| formula | symmetry | system | method | remark | result | experiment |
|---|---|---|---|---|---|---|
| PtPdTi | Pnma | - | r²SCAN | - | minimum titanium–palladium bond distance d_min 2.65 Å; minimum titanium–platinum bond distance d_min 2.65 Å | - |
| VCrO4 | P2_1 | - | r²SCAN+U | - | ΔHf -2.3 eV/atom | - |
| Ta3CeO9 | C2/m | - | r²SCAN+U | - | E_above_hull 7 meV/atom; crystal density 8.77 g/cc | - |
| KSbSe2 | P-1 | structure from r2SCAN with the rVV10 vdW correction | G₀W₀@r²SCAN, plus r²SCAN's shift by spin-orbit coupling | - | calculated minimum direct energy gap 2.45 eV | - |
| C15 Zn2Hf | - | - | r²SCAN | - | maximum phonon wavenumber 279 cm-1; DOS-weighted average phonon frequency ωav 140 cm-1; Debye temperature θD from the average phonon frequency 269 K; maximum phonon gap width Δω_max 0 cm-1; vibrational zero-point energy 26.1 meV/atom; constant-volume specific heat capacity at 298 K 0.232 J/g·K | Debye temperature 289 K (cubic Laves phase, MgCu2 type, polycrystal, calorimetric, at 0 K, zero field) |
| In3Se2 | Fdd2 | - | r²SCAN+rVV10 | metallic, and in good metals electrons carry most of the heat | B/G 2.90; speed of sound (longitudinal) 3.02 km s⁻¹; transverse speed of sound 1.47 km s⁻¹; average acoustic velocity 1.65 km s⁻¹; Debye temperature 167 K; κph,min 0.38 W/m·K | - |
| Sc4C3 | I-43d | Sc-site Zr (Zr_{Sc}), Δμ at the growth limit of lowest defect ΔHf | r²SCAN with HSE06 band edges | further charges may be stable | formation energy (EF = Eg/2) 0.88 eV | - |
| cubic antiperovskite Sr3AsN | - | - | r²SCAN+rVV10 | - | average atomic basin volume of strontium from Bader analysis 20.1 Å^3; average atomic basin volume of arsenic from Bader analysis 50.1 Å^3; average atomic basin volume of nitrogen from Bader analysis 19.5 Å^3 | - |
| MnV4Ti | C2/m | - | r²SCAN | - | net magnetic moment μ 0.0 μ_B/atom | - |
| HfSc2Mg | R-3m | (10-10) surface plane, 4.6 Å thick film | GGA-PBEsol | - | work function Φ 3.5 eV | - |
| Sc2Ba2O5 | Ima2 | calculated at 600 K | r²SCAN | - | phonon frequency at 50% of cumulative κ_lat (grain size 100 nm) 55 cm-1; phonon frequency at 90% of cumulative κ_lat (grain size 100 nm) 427 cm-1 | - |
| ZnAgZr | C2/m | - | r²SCAN | - | Zr-4d N(EF) per eV per Zr atom 1.11; Ag-4d N(EF) per eV per Ag atom 0.065; Zn-3d N(EF) per eV per Zn atom 0.018 | - |
| V3Ca2O8 | C2/m | calculated at 600 K | r²SCAN+U | - | phonon frequency at 50% of cumulative κ_lat (grain size 100 nm) 85 cm-1; phonon frequency at 90% of cumulative κ_lat (grain size 100 nm) 266 cm-1 | - |
| CrBaSi4O10 | P4/ncc | - | r²SCAN+U | - | maximum phonon wavenumber 1282 cm-1; DOS-weighted average phonon frequency ωav 488 cm-1; Debye temperature θD from the average phonon frequency 937 K; maximum phonon gap width Δω_max 203 cm-1; vibrational zero-point energy 90.8 meV/atom; constant-volume specific heat capacity at 298 K 0.564 J/g·K | - |
| ZnFe4V3 | R-3m | - | r²SCAN | - | ρλ along the worst axis 14.7 ×10⁻¹⁶ Ω m²; transport spin polarization Pt 39 % | - |
| Zn7CdS8 | P3m1 | - | r²SCAN+D3(BJ) | - | calculated lowest direct band-gap energy E_dir 2.246 eV | - |
| In2Au2Co | P3m1 | - | r²SCAN+SOC | - | net magnetic moment μ 0.3 μ_B/atom | - |
| Zn2HgRb2Se4 | C2/m | - | r²SCAN+rVV10 | - | mh* along b 0.28 m₀; hole effective mass at 8° from the c axis 6.0 m₀; hole effective mass at 8° from the normal to the bc plane 15 m₀ | - |
| C20H16Br2CuN8S2 | P-1 | - | r²SCAN+rVV10 | - | E_above_hull 296 meV/atom; energy of cohesion 4.92 eV/atom; crystal density 1.98 g/cc | - |
| PmLaBr5 | P2_1/m | - | r²SCAN+rVV10 | 4f levels left out | E_above_hull 1 meV/atom; crystal density 5.25 g/cc; total magnetic moment without the 4f contribution 0.00 μB per formula unit | - |
| CuAsSe | Pnma | neutral Cu interstitial (Cu_{i}), 24-atom simulation cell, with respect to the elemental phases | PET-OMat-S (machine-learned potential) | - | E_f 1.1 eV | - |
| Zn5CdSe4Te2 | P31m | - | Stillinger-Weber (force field) | - | mean atomic volume 26 Å³/atom | - |
| PtTi6As2 | P-62m | - | r²SCAN | - | average net Bader charge per Ti atom 1.10 e; average net Bader charge per Pt atom -2.68 e; average net Bader charge per As atom -1.95 e | - |
| InPd4Se8 | F-43m | - | r²SCAN | - | intensity reflection coefficient at 450 nm 46 %; intensity reflection coefficient at 550 nm 50 %; intensity reflection coefficient at 633 nm 43 %; intensity reflection coefficient at 650 nm 42 % | - |
| SrCaCoP2O8 | P-1 | - | HSE | - | maximum magnitude of the atomic-sphere moment μ(Co) 2.59 μ_B | - |
| Fe2MnV3 | Cmmm | - | r²SCAN | - | site-resolved magnetic moment (Mn) 2.93 μ_B | - |
| C10H12N2 | P2_1/c | 2 GPa | HSE06+D3(BJ) | - | calculated Eg 4.8 eV | - |
| zinc-blende AlAs | F-43m | - | r²SCAN | - | G 45.0 GPa; tensile modulus 113 GPa; transverse contraction ratio 0.25; crystal density 3.70 g/cc; K 75.9 GPa; universal anisotropy index A^U 0.52 | shear modulus 42.4 GPa, Young's modulus 116 GPa, Poisson's ratio 0.27, density 3.73 g/cm³ (300 K), bulk modulus 77 GPa (zincblende) |
| Ga4Bi2O9 | Pbam | - | r²SCAN | - | pressure derivative of the band gap -16.5 meV/GPa; calculated derivative of the band gap with respect to ln V 1.70 eV; calculated slope of the minimum direct gap vs. ln(V/V0) 2.40 eV; K 103 GPa | bulk modulus 102 GPa (synchrotron powder XRD in diamond anvil cell) |
| AlPt2Sr2 | Fdd2 | - | r²SCAN | - | ħω_p 2.59 eV; root-mean-square Fermi velocity 3.52 ×10⁵ m/s; ρ·λ 29.1 ×10⁻¹⁶ Ω m²; min. plasma freq. 2.01 eV; largest intraband plasma frequency 3.19 eV; electrical resistivity times electron mean free path (ρ·λ) for transport along the best axis 20.1 ×10⁻¹⁶ Ω m² | - |
| C14H14CuIN2O2 | Pc | - | r²SCAN+rVV10 | - | size of the I NMR quadrupolar coupling CQ 296 MHz; max. NQR freq. (I) 82.8 MHz | - |
| SrB2O4 | Cccm | - | r²SCAN | - | electron band mass 0.96 m₀ | - |